Simulation summary

tetragonal LaMn4Al8 (I4/mmm) / r2SCAN meta-GGA / thermal expansion coefficient along the a axis at 300 K 13.0 10⁻⁶/K / α_b (300 K) 13.0 10⁻⁶/K / linear thermal expansion coefficient along the c axis at 300 K 18.9 10⁻⁶/K
tetragonal Nb3B2 (P4/mbm) / r2SCAN meta-GGA / thermal expansion coefficient along the a axis at 300 K 5.0 10⁻⁶/K / α_b (300 K) 5.0 10⁻⁶/K / linear thermal expansion coefficient along the c axis at 300 K 5.7 10⁻⁶/K [observed: linear thermal expansion coefficient = 13.8 10⁻⁶/K (300 to 1300 K)]
tetragonal Cu2BeGeS4 (I-42m) / r2SCAN meta-GGA / thermal expansion coefficient along the a axis at 300 K 7.0 10⁻⁶/K / α_b (300 K) 7.0 10⁻⁶/K / linear thermal expansion coefficient along the c axis at 300 K 14.9 10⁻⁶/K
tetragonal Sc2Ni2Sn (P4/mbm) / r2SCAN meta-GGA / thermal expansion coefficient along the a axis at 300 K 9.1 10⁻⁶/K / α_b (300 K) 9.1 10⁻⁶/K / linear thermal expansion coefficient along the c axis at 300 K 20.0 10⁻⁶/K
orthorhombic Ba2CuF6 (Cmce) / r2SCAN meta-GGA / thermal expansion coefficient along the a axis at 300 K -0.9 10⁻⁶/K / α_b (300 K) 37.0 10⁻⁶/K / linear thermal expansion coefficient along the c axis at 300 K 41.0 10⁻⁶/K
geikielite (MgTiO3) / r2SCAN meta-GGA / thermal expansion coefficient along the a axis at 300 K 6.9 10⁻⁶/K / α_b (300 K) 6.9 10⁻⁶/K / linear thermal expansion coefficient along the c axis at 300 K 10.7 10⁻⁶/K [observed: linear thermal expansion coefficient = 7.9 10⁻⁶/K (powder, in the basal plane, 298 to 473 K, high-temperature XRD), linear thermal expansion coefficient = 12.4 10⁻⁶/K (along c)]
SrGe4O9 (P321) / r2SCAN meta-GGA / thermal expansion coefficient along the a axis at 300 K 6.8 10⁻⁶/K / α_b (300 K) 6.8 10⁻⁶/K / linear thermal expansion coefficient along the c axis at 300 K 4.7 10⁻⁶/K
rhombohedral Cu4SnP10 (R3m) / r2SCAN meta-GGA / thermal expansion coefficient along the a axis at 300 K 9.1 10⁻⁶/K / α_b (300 K) 9.1 10⁻⁶/K / linear thermal expansion coefficient along the c axis at 300 K 10.5 10⁻⁶/K
trigonal Ni2In3 (P-3m1) / r2SCAN meta-GGA / thermal expansion coefficient along the a axis at 300 K 16.2 10⁻⁶/K / α_b (300 K) 16.2 10⁻⁶/K / linear thermal expansion coefficient along the c axis at 300 K 10.7 10⁻⁶/K
BaAu2S2 (I41/amd) / r²SCAN+rVV10 / thermal expansion coefficient along the a axis at 300 K 16.2 10⁻⁶/K / α_b (300 K) 16.2 10⁻⁶/K / linear thermal expansion coefficient along the c axis at 300 K -4.7 10⁻⁶/K